Computed values

[r²SCAN] Ni8BaAs4 [I4/m, tetragonal]: interband ε2 (0.5 eV) = 77, interband ε2 (0.75 eV) = 46, interband ε2 (1 eV) = 43, interband ε2 (1.25 eV) = 30, interband ε2 (1.5 eV) = 20, interband ε2 (2 eV) = 14
[r²SCAN] Zr5S8 [C2/m]: electrons per atom (filled shells, Zr 4d) = 2.8, electrons per atom (filled shells, S 3p) = 4.6, band centre from the Fermi level (filled shells, S 3p) = -4.24 eV
[HSE06 + SOC] Y3SbO7 [Cmcm, orthorhombic], p-type transport: highest power factor over relaxation time (300 K) = 6.4 ×10¹⁰ W/(m K² s), highest power factor over relaxation time (600 K) = 16 ×10¹⁰ W/(m K² s), highest power factor over relaxation time (900 K) = 22 ×10¹⁰ W/(m K² s)
[r²SCAN] Ti5S2 [C2/c, monoclinic]: elastic constant (C46) = -8.8 GPa
[r2SCAN+rVV10] Li3Cs2I5 [C2/m, monoclinic], (001) slab, a half layer of Li termination above I, from the bulk band edges: surface ionization energy = 6.40 eV
[r2SCAN+rVV10 with HSE06 band edges] AgYTe2 [P-421m, tetragonal], yttrium interstitial (Y_i) (remark: further charges may be stable): zero phonon line (hole capture at charge +2) = 0.87 eV, relaxation energy (hole capture at charge +2) = 0.24 eV, mean phonon energy (hole capture at charge +2) = 17 meV, lower bound on the Huang Rhys factor (hole capture at charge +2) = 14.4, classical barrier to nonradiative capture (hole capture at charge +2) = 0.40 eV, emission peak if radiative (hole capture at charge +2) = 0.62 eV
[r2SCAN+rVV10] BiOBr monolayer on an Al(110) electrode: unrelaxed work of separation = 0.307 J/m², spacing = 3.04 Å, work function of the contact = 4.00 eV, change of vacuum level on adding the sheet = 0.307 eV
[HSE06] Al3InAs2Sb2 [P-4m2, tetragonal], neutral vacant arsenic site (VAs), 32-atom supercell: calculated gap between filled and empty levels = 0.000 eV
[r²SCAN] CdCsAs [C2/m, monoclinic], lattice parameters set to CsZnAs values (remark: doubtful): mean electronic relative permittivity = 7.359, long-wavelength refractive index (mean over directions) = 2.713
[r²SCAN] Ag2RbPO4 [I-42m, tetragonal]: field gradient Vzz (Rb) = -2.24 ×10²¹ V/m², field gradient's asymmetry (Rb) = 0.00, quadrupole coupling size (Rb) = 7.23 MHz, highest NQR line (Rb) = 3.62 MHz, field gradient Vzz (Ag) = 9.56 ×10²¹ V/m², field gradient's asymmetry (Ag) = 0.00
[r2SCAN+rVV10 with HSE06 band edges] P21/m ZrS3(001)/P-1 CaGe2O5(10-1) interface: valence offset (film less substrate) = -0.01 eV, conduction offset (film less substrate) = -2.71 eV
[r²SCAN] OsRa2O4 [I4/mmm, tetragonal]: nearest neighbours (Os–O) = 2.04 Å, nearest neighbours (Ra–O) = 2.85 Å
[r2SCAN+rVV10] Bi4Ag4Ca3 [Immm, orthorhombic]: states at the Fermi level per eV per atom of its element (Ca 3d) = 0.14, states at the Fermi level per eV per atom of its element (Ag 4d) = 0.050, states at the Fermi level per eV per atom of its element (Bi 6s) = 0.013, states at the Fermi level per eV per atom of its element (Bi 6p) = 0.38
[r2SCAN+U] BaMn2AmO5 [P4/mmm]: calculated band gap = 0.00 eV
[r2SCAN+rVV10] indium oxide fluoride [Pbcm, orthorhombic]: volume = 12.4 Å³/atom; vs measured: InOF (Fddd): volume = 12.48 Å³/atom (diffraction)
[r²SCAN] PtCrZr2 [P4/mmm, tetragonal]: net moment = 0.17 μB/atom